DFT results

formula, symmetry, case, method, remark, ω_max(Γ) [1/cm], observed
intermetallic CaYCu4, F-43m, -, r2SCAN meta-GGA, without LO-TO splitting, 214, -
Ga3BN3As, P3m1, -, MACE-MPA-0 (machine-learned potential), without LO-TO splitting, 712, -
InSbS4, P2/m, -0.5% uniaxial strain along [010], rVV10, without LO-TO splitting, 311, -
Ag3VSe2S2, Cmm2, -, r²SCAN+rVV10, without LO-TO splitting, 397, -
Mg2Si2P3Sb, C2, on the lattice of Mg2Si2P3As, DFT (PBEsol), without LO-TO splitting, 502, -
intermetallic Fe9Co2Mn, P4/mmm, -, MEAM (force field), without LO-TO splitting, 287, -
intermetallic Ti3Ir4, I4/mmm, -, PET-OMat-S (machine-learned potential), without LO-TO splitting, 282, -
thallium bismuth antimonide Tl4Bi3Sb, I4/mmm, -, HSE06 hybrid DFT, without LO-TO splitting, 79, -
Hf4CN, Cmmm, -, DFT (PBEsol), without LO-TO splitting, 637, -
Au2SiS3, Cc, -, PET-MAD-S 1.6 (machine-learned potential), without LO-TO splitting, 562, -
intermetallic V3Mo2, R-3m, at 3 GPa, HSE06 hybrid DFT, without LO-TO splitting, 289, -
Y2O2Te, I4/mmm, -, r²SCANh, without LO-TO splitting, 522, -
ordered Nb0.25Ta0.75, Immm, at 8 GPa, DFT (PBEsol), without LO-TO splitting, 204, -
La2Zr2O7, Fd-3m, -, HSEsol, without LO-TO splitting, 760, -
AgTa(AsO4)2, P-3m1, -, r2SCAN meta-GGA, has imaginary modes; without LO-TO splitting, 1051, -
SrCaTe2, P4/mmm, -, r²SCAN+rVV10, without LO-TO splitting, 149, -
rock-salt MgS, Fm-3m, -, HSE06 hybrid DFT, without LO-TO splitting, 235, highest zone-centre phonon = 240 cm⁻¹ (infrared spectroscopy)
intermetallic NbMoCo, P3m1, -, MACE-MPA-0 (machine-learned potential), without LO-TO splitting, 207, -
NaIn3As2Te2, P-4m2, -, DFT (PBEsol), without LO-TO splitting, 217, -
scandium yttrium oxide ScYO3, R-3, -, r2SCAN meta-GGA, without LO-TO splitting, 620, -
calcium mercury oxide Ca4HgO5, I4/m, on the lattice of Cd4HgO5, MACE-MPA-0 (machine-learned potential), without LO-TO splitting, 377, -
AlB4N5, R3m, -1% biaxial strain in the (0001) plane, r2SCAN meta-GGA, without LO-TO splitting, 1273, -
Te4Sb3AsI4, Cm, -, HSE06+D3(BJ), without LO-TO splitting, 205, -
cesium rubidium indium oxide CsRbIn2O2, Cm, -, MACE-MPA-0 (machine-learned potential), without LO-TO splitting, 315, -
Ba3La4Se9, R3, -, r2SCAN meta-GGA, without LO-TO splitting, 211, -
scandium selenide Sc2Se3, Immm, "+1% uniaxial strain along [010], other dimensions held", DFT (PBEsol), without LO-TO splitting, 278, -
Ga5P2As2Sb, R3m, at 1.5 GPa, DFT (PBEsol), without LO-TO splitting, 367, -
CsLuSeTe, R3m, -, DFT (PBEsol), without LO-TO splitting, 157, -
PdInTaO6, P42nm, -, r2SCAN meta-GGA, without LO-TO splitting, 802, -
CaNi2O4, P2/c, -, r²SCAN+U, without LO-TO splitting, 667, -
Li3H2F, Immm, -, DFT (PBEsol), without LO-TO splitting, 1002, -
two-layer pseudowollastonite (CaSiO3), -, +2.4% uniaxial strain along [001], r2SCAN meta-GGA, without LO-TO splitting, 1161, -